Computed values

lacunar spinel GaMo₄S₈ (F4̄3m) by HSE06 hybrid DFT => largest sphere-integrated Mo moment magnitude 0.18 Bohr magnetons
Sr2Bi2O7 (C2/m) by vdW-DF-cx => theoretical smallest direct gap 1.109 eV
hexagonal lanthanum oxide (P3̄m1) by r²SCAN+U => cell volume per atom 16.4 Å³/atom [measured: La2O3 (Ia-3): volume 18.62 Å³/atom (diffraction)]
costibite (cobalt antimony sulfide), electrons as charge carriers by HSE06 + spin-orbit coupling => peak τ-scaled power factor σS²/τ at room temperature 14 ×10¹⁰ W/(m K² s), peak τ-scaled power factor σS²/τ at 600 K 51 ×10¹⁰ W/(m K² s), peak τ-scaled power factor σS²/τ at 900 K 92 ×10¹⁰ W/(m K² s)
BaRhO₆Br (P312) by GGA-PBEsol (remark: doubtful: two programs disagree under PBEsol) => cell volume per atom 14.7 Å³/atom
beta-magnesium molybdate, +1.5% uniaxial strain along [100] by HSE06+BSE => binding energy of the lowest zero-momentum exciton 2.332 eV, energy of the first bright exciton 4.317 eV, refractive index at λ = 589 nm from the Bethe–Salpeter equation 1.920 [measured: unstrained MgMoO4 (C2/m): refractive index 1.83 (powder, at 589 nm, middle principal value, grain immersion in white light)]
BaCu2F8 (I-4) by r²SCAN + spin-orbit coupling => spin-orbit-induced spin splitting in the valence band 14 meV, magnitude of the conduction-band spin splitting 4 meV
SnGe₁₀Si (Cm), neutral germanium vacancy (VGe) (site 5 of 10), 36-atom cell by optB86b-vdW => theoretical ε(lowest unoccupied) − ε(highest occupied) 0.000 eV
Cs2KYBr6 (Fm-3m), +3.6% biaxial strain in the (001) plane by r2SCAN meta-GGA => energy difference ΔE with respect to the unstrained lattice 11.04 meV per atom, average of the two in-plane principal stresses (tension taken as positive) 1.133 GPa
Ga3OBr5 (P-1), (10-1) surface by r²SCAN+rVV10 => surface energy per unit area 0.17 J m-2
Na2CaP2S6·8H2O (C2/c) by r²SCAN+rVV10 => bulk modulus B 29 GPa
In₃GaP₂Sb₂ (R3m), +2.4% biaxial strain in the (0001) plane by SG4 => cell volume per atom 29.1 Å³/atom
Ba6AsP3 (R3), at 300 K by r²SCAN+rVV10 => median phonon mean free path for heat conduction 24 nm, thermal-conductivity-weighted median phonon group velocity 1.4 km s⁻¹, median relaxation time of heat-carrying phonons 16 ps
potassium scandium diphosphate (P2₁/c) by r2SCAN meta-GGA => average QTAIM atomic volume of K 20.9 Å3, average QTAIM atomic volume of Sc 8.3 Å3, average QTAIM atomic volume of P 2.8 Å3, average QTAIM atomic volume of O 16.7 Å3
AsTeSe₂ (P1) by r²SCAN+rVV10 and r²SCAN => strongest infrared line wavenumber 212 cm-1, maximum IR mode intensity 89.3 km/mol, total infrared intensity 274 km/mol, frequency of the highest polar LO mode 272 cm-1
Ba2MgHfSe5 (Cmc21) by r²SCAN+rVV10 => Mg-site Vzz 2.11 ×10²¹ V/m², asymmetry parameter η of the Mg EFG tensor 0.51, magnitude of CQ(Mg) 10.2 MHz, max. NQR freq. (Mg) 2.91 MHz, Hf-site Vzz -18.4 ×10²¹ V/m², asymmetry parameter η of the Hf EFG tensor 0.45
chalcopyrite cadmium germanium arsenide, silver interstitial (Agᵢ) by a hydrogen-like model (on r²SCAN's band mass) (remark: a hydrogen-like estimate) => donor depth below Ec 0.00 eV, trap depth of the deepest defect level, relative to the nearest band edge 0.00 eV
Co4PdGa5 (P4/mmm) by r2SCAN meta-GGA (remark: metallic, and in good metals electrons carry most of the heat) => B/G 2.32, vl 5.47 km s⁻¹, transverse sound velocity 2.86 km s⁻¹, average speed of sound 3.20 km s⁻¹, TD 413 K, minimum lattice thermal conductivity 1.2 W/(m·K)
Sc5Mo2C7 (Cmmm) by r2SCAN meta-GGA => elastic modulus c11 405 GPa, elastic modulus c12 102 GPa, elastic modulus c13 62.4 GPa, elastic modulus c22 331 GPa, elastic modulus c23 89.0 GPa, elastic modulus c33 334 GPa
vacancy-ordered double perovskite cesium zirconium bromide by GGA-PBEsol => cell volume per atom 34.9 Å³/atom
ZrFe₂SiC (Cmcm) by r2SCAN meta-GGA => Fe–C nearest-neighbor distance 1.80 Å, Fe–Si nearest-neighbor distance 2.31 Å, Zr–C nearest-neighbor distance 2.46 Å
La₂Pd₃P (Fmmm) by r2SCAN meta-GGA => P-site Vzz -3.04 ×10²¹ V/m², asymmetry parameter η of the P EFG tensor 0.05
C₂₆H₃₄Ag₂N₁₀O₆ (P1̄) by r²SCAN + spin-orbit coupling => spin-orbit-induced spin splitting in the valence band 0.00 meV, valence-band spin-splitting coefficient α 0.00 eV Å, magnitude of the conduction-band spin splitting 0.00 meV, conduction-band spin-splitting coefficient α 0.00 eV Å
ZnGaAlO₄ (Imma) by r2SCAN meta-GGA => static k value 9.6
Hf₃TiIn (Imm2) by MACE-MPA-0 (machine-learned potential) => lowest optical phonon frequency at Γ (imaginary shown as negative) 52.85 cm-1
Nb2PtAl3 (P63/mmc) by r2SCAN meta-GGA => free-carrier plasma frequency 2.90 eV, Fermi-surface rms average of vF 4.76 ×10⁵ m/s, λ × ρ0 29.1 ×10⁻¹⁶ Ω m², minimum plasma frequency 2.24 eV, maximum plasma frequency 3.89 eV, ρλ along the most favorable axis 16.7 ×10⁻¹⁶ Ω m²
CoZn₄ (P2₁3) by r2SCAN meta-GGA => formation energy 0.00 eV atom⁻¹
perovskite potassium magnesium fluoride by optB86b-vdW => formation energy -3.46 eV atom⁻¹
Rh₂SiSe₅ (Pbam) by r²SCAN+rVV10 => cell volume per atom 20.9 Å³/atom
holmium orthovanadate (P2₁/c) by r2SCAN meta-GGA => formation energy -3.23 eV atom⁻¹
Ti₃SBr₇ (P3m1) by r²SCAN+U+rVV10 => mh (∥ ab) 5.5 m_e, c-axis hole mass mh,c 6.0 m_e
UIrAl (P6̄2m) by r2SCAN meta-GGA => net spin moment 0.00 μB per atom [measured: net moment 0.32 μB/atom (at a low temperature, by magnetisation measurements, on a single crystal)]